Values from experiment

In the laboratory, GaH4C4N2Cl3 (C2/c, 56 atoms per cell, 123 K, diffraction) shows a volume of the conventional unit cell of 799 Å³. In the laboratory, LiTmO2 (tetragonal, α-LiFeO2 type, I41/amd, 16 atoms per cell, X-ray diffraction) shows a volume of the conventional unit cell of 197 Å³. In the laboratory, PuP2H6CO8 (P21/c, 72 atoms per cell, 100 K, diffraction) shows a volume of the conventional unit cell of 715 Å³. In the laboratory, C5H2I (P21/c, 32 atoms per cell, 150 K, diffraction) shows a volume of the conventional unit cell of 500 Å³. According to lab measurements, Dy2Ti2O7 (pyrochlore, Fd-3m, 88 atoms per cell) has a volume of the conventional unit cell of 1030 Å³. In the laboratory, Cs2Ta6PbCl18 (R-3, hexagonal axes, Z = 3, diffraction) shows a volume of the conventional unit cell of 2020 Å³. According to lab measurements, MnTe (NiAs type, P63/mmc, Z = 2) has a volume of the conventional unit cell of 99 Å³. In the laboratory, NaAlGe (anti-PbFCl type, tetragonal, P4/nmm, 6 atoms per cell, XRD) shows a volume of the conventional unit cell of 128 Å³. In the laboratory, Li3H24RuCl6O12 (R-3c, hexagonal axes, Z = 6, diffraction) shows a volume of the conventional unit cell of 2860 Å³. According to lab measurements, CsCaCl3 (tetragonal perovskite, I4/mcm, Z = 4, 5 K, neutron powder diffraction) has a volume of the conventional unit cell of 622 Å³. In the laboratory, Ag2O (Pn-3m, 6 atoms per cell) shows a volume of the conventional unit cell of 108 Å³. In the laboratory, H9C4SClO2 (P21/c, Z = 4, 130 K, diffraction) shows a volume of the conventional unit cell of 706 Å³.